formula  space group  system  observed  theory  remark  result
Zn$_{6}$Au$_{4}$Sr  P$\bar{6}$m2  neutral missing Zn atom (11-fold site), supercell size: 33 atoms  -  HSE06  -  DOS near E$_{F}$ (about ±0.4 eV) 0.305 states/eV per atom
scheelite-type strontium molybdate  I4$_{1}$/a  r2SCAN-optimized structure  -  HLE17  -  calculated band gap 3.80 eV
AmCuBaSe$_{3}$  Cmcm  -  -  r²SCAN+rVV10  -  saturation magnetization 0.44 T; spin polarization ratio at the Fermi level 100 %
CuLa$_{2}$SiN  P2$_{1}$/m  -  -  r²SCAN  -  atomic volume 21.1 Å^3/atom
Ti$_{5}$HfN$_{5}$  C2/m  (101) surface  -  r²SCAN  -  electron work function 2.81 eV
Cr$_{2}$W  Fd$\bar{3}$m  -  -  r²SCAN  -  W 5d electron count per atom (filled states) 4.9; tungsten 5d band centre (filled states only, Fermi level at zero) -2.78 eV; Cr 3d electron count per atom (filled states) 5.2; chromium 3d band centre (filled states only, Fermi level at zero) -2.34 eV
HfAg$_{2}$SrF$_{8}$  Pmmm  -  -  r²SCAN  -  elastic constant C$_{11}$ 138 GPa; elastic constant C$_{12}$ 51.7 GPa; elastic constant C$_{13}$ 56.3 GPa; elastic constant C$_{22}$ 104 GPa; elastic constant C$_{23}$ 47.0 GPa; elastic constant C$_{33}$ 117 GPa
CsFr$_{2}$HF$_{2}$  C2/m  -  -  r²SCAN+D3(BJ)-ATM  -  calculated band gap 3.17 eV
Mn$_{7}$GeN$_{2}$  P4/mmm  -  -  r²SCAN  metallic, and in good metals electrons carry most of the heat  ratio of bulk to shear moduli (K/G) 1.66; speed of longitudinal sound waves 5.54 km s⁻¹; S-wave velocity V$_{S}$ 3.20 km s⁻¹; mean sound velocity v$_{m}$ 3.55 km s⁻¹; Debye temperature (Θ$_{D}$) 454 K; amorphous limit of the lattice thermal conductivity 1.2 W/m-K
SrV3Si2  P2/m  -  -  r²SCAN  -  formation energy per atom -0.46 eV atom⁻¹
NiGe on a SiGe(001) substrate  -  -  -  r²SCAN  -  energy per unit interface area 1.16 J m⁻²
PbHf$_{4}$C$_{2}$As  P$\bar{6}$m2  -  -  PBEsol  -  atomic volume 16.5 Å^3/atom
Sr$_{2}$Ba$_{2}$AsPH$_{2}$  P2$_{1}$/m  (101) surface  -  r²SCAN+rVV10  -  surface energy γ 0.75 J m⁻²
Zn$_{4}$BeMgS$_{6}$  Cm  -  -  G0W0+BSE  -  refractive index n at 589 nm with electron-hole interaction 2.410
SnFe$_{2}$Sc$_{6}$  Immm  -  -  r²SCAN  -  Sc 3d electron count per atom (filled states) 1.9; scandium 3d band centre (filled states only, Fermi level at zero) -1.38 eV; Fe 3d electron count per atom (filled states) 6.9; iron 3d band centre (filled states only, Fermi level at zero) -2.24 eV; Sn 5s electron count per atom (filled states) 1.4; tin 5s band centre (filled states only, Fermi level at zero) -7.87 eV
CuSc$_{4}$S$_{2}$  Cmcm  -  -  r²SCAN  -  atomic volume 19.1 Å^3/atom
Fm-3m DyH2(111) on Fm-3m SrF2(111)  -  -  -  r²SCAN+rVV10  -  closest atomic contact across the interface 2.26 angstrom; interfacial dipole energy 1.11 eV
Ag$_{6}$AsPS$_{8}$  Pm  -  -  LDA  -  directionally averaged hole effective mass (harmonic mean) 0.796 m₀
MoSSe  -  Sb substituting for Se in a sheet, 1 in 12  -  HISS  -  calculated maximum gap around the Fermi energy 1.079 eV; calculated gap between the highest occupied and lowest unoccupied levels 0.809 eV; net spin magnetic moment per cell 1 Bohr magnetons; largest local magnetic moment (spin contribution) 0.369 Bohr magnetons
GaBa$_{2}$Se$_{4}$  P2$_{1}$/m  -  GaBa2Se4 (P21/c): band gap 1.63 eV (UV/vis/NIR diffuse reflectance)  HSE06  -  calculated band gap 0.00 eV
La$_{5}$SiTe$_{4}$  I4/m  -  -  r²SCAN+rVV10  -  average Bader volume per La atom 24.6 Å³; average Bader volume per Si atom 38.5 Å³; average Bader volume per Te atom 42.5 Å³
Zn$_{2}$HgTe$_{3}$  Imm2  -  -  HSE06  -  min. optical phonon freq. at Γ (imag. as negative) 34.33 cm^-1
SnCrAgCl$_{6}$  P312  -  -  r²SCAN+U+rVV10  -  Sn 5p electron count per atom (filled states) 1.3; Cl 3p electron count per atom (filled states) 5.5; VBM-referenced center of mass of the occupied Cl 3p partial DOS -3.15 eV
MgHg2ZnTe4  Pmm2  -  -  HSE06  -  calculated direct band gap 1.125 eV; directionally averaged hole effective mass (harmonic mean) 0.189 m₀